{"compound": "Sr2CmSbO6", "space_group": "P21/c, No. 14", "method": "HSE", "calculated least direct gap [eV]": 4.58, "calculated band gap with spin-orbit coupling [eV]": 3.83}
{"compound": "manganese sulfite (MnSO3)", "space_group": "R-3, No. 148", "method": "r2SCAN+U", "mean electron effective mass [electron masses]": 12.00}
{"compound": "KBaMnCl5", "space_group": "C2/c", "method": "HSE", "calculated band gap [eV]": 5.6}
{"compound": "lithium lutetium fluoride (LiLuF4)", "space_group": "I41/a, No. 88", "method": "HSE", "net magnetic moment [μB per atom]": 0.0}
{"compound": "FeCo4Al", "space_group": "P3m1", "method": "r²SCAN", "bulk modulus [GPa]": 186}
{"compound": "ScCoFeGe2", "space_group": "I-4m2", "method": "rMS-RPBEl", "density of states within about 0.2 eV of the Fermi level [states/eV per atom]": 0.500}
{"compound": "CaIr6Si4", "space_group": "P-6m2, No. 187", "method": "r²SCAN", "mean Bader basin volume (Ca) [Å³]": 11.8, "mean Bader basin volume (Ir) [Å³]": 18.8, "mean Bader basin volume (Si) [Å³]": 9.1}
{"compound": "CInZr6", "space_group": "R-3, No. 148", "method": "r²SCAN", "electrons per atom (filled shells, C 2p)": 3.3, "band centre from the Fermi level (filled shells, C 2p) [eV]": -3.50}
{"compound": "VCrRuAl", "space_group": "F-43m", "method": "r²SCAN", "plasma frequency [eV]": 3.29, "rms Fermi velocity [×10⁵ m/s]": 3.08, "resistivity times mean free path [×10⁻¹⁶ Ω m²]": 15.7, "spin polarisation of current [%]": -100}
{"compound": "AsBiCs3K2Rb", "space_group": "P3m1, No. 156", "system": "1 + 1 superlattice", "method": "GGA-PBEsol", "formation energy [eV per atom]": -0.3}
{"compound": "Ag3Cl5F", "space_group": "P-1, No. 2", "method": "r2SCAN+rVV10", "formation energy [eV per atom]": -0.7}
{"compound": "Na2S3Ti", "space_group": "C2/m, No. 12", "method": "r²SCAN", "electron mass (along a) [m_e]": 1.6, "electron mass (along b) [m_e]": 2.5, "electron mass (normal to the ab plane) [m_e]": 7.7}
{"compound": "AuGdSi", "space_group": "P63/mmc, No. 194", "method": "r²SCAN", "site moments (Gd) [μB]": 7.12, "site moments (Si) [μB]": -0.05}
{"compound": "C20H6F10N2", "space_group": "P-1, No. 2", "method": "r2SCAN+rVV10", "gap slope with pressure [meV/GPa]": -98.4, "calculated gap slope with log volume [eV]": 1.41, "calculated least direct gap slope with log volume [eV]": 0.98, "hydrostatic bulk modulus [GPa]": 14.3}
{"compound": "CaYIr", "space_group": "C2/m", "method": "r²SCAN", "volume [Å³ per atom]": 27}
{"compound": "oxygen interstitial at the NiSi0.5Ge0.5(010)/Si0.5Ge0.5(001) interface", "system": "1.62×10¹⁴ per cm²", "method": "HSE", "remark": "another sort of site lies lower; an idealized interface; the same calculation in r2SCAN failed its lab check", "electron barrier [eV]": 0.77, "hole barrier [eV]": 0.15}
{"compound": "In2LaYZn2", "space_group": "P-3m1, No. 164", "method": "r²SCAN", "formation energy [eV per atom]": -0.6}
{"compound": "Mn2O9V", "space_group": "P21, No. 4", "method": "r2SCAN+U+rVV10 and HSE06", "remark": "signs depend on the cell's orientation", "piezoelectric strain coefficient (d34) [pC/N]": 15.3, "piezoelectric strain coefficient (d36) [pC/N]": 3.0}
{"compound": "AsCsO8V2", "space_group": "P-3, No. 147", "method": "r²SCAN", "calculated least direct gap [eV]": 3.12}
{"compound": "C15 NbCo2", "space_group": "Fd-3m", "system": "As substituting for Co, 1 in 16", "method": "r2SCAN+rVV10", "substitution energy [eV]": -1.5}
{"compound": "B2CNi2U", "space_group": "I4/mmm, No. 139", "method": "r²SCAN", "plasma frequency [eV]": 2.56, "rms Fermi velocity [×10⁵ m/s]": 1.78, "resistivity times mean free path [×10⁻¹⁶ Ω m²]": 15.1, "lowest plasma frequency [eV]": 2.50, "highest plasma frequency [eV]": 2.67, "resistivity times mean free path along best axis [×10⁻¹⁶ Ω m²]": 14.9}
{"compound": "InPd5", "space_group": "Cmmm, No. 65", "method": "r²SCAN", "lowest optical phonon at the zone centre (negative if imaginary) [cm⁻¹]": 112.4}
{"compound": "manganese diboride (MnB2)", "space_group": "P6/mmm, No. 191", "expt.": "ordered moment 2.6 μB (powder, for Mn, neutron diffraction)", "method": "r²SCAN", "density of states within about 0.4 eV of the Fermi level [states/eV per atom]": 0.107, "largest spin moment on one atom [μB]": 2.958}
{"compound": "tetragonal YSi2(103) on tetragonal AgGaSe2(101)", "method": "r2SCAN+rVV10", "remark": "this method failed a lab check: work of separation", "work of separation [J/m²]": 0.956}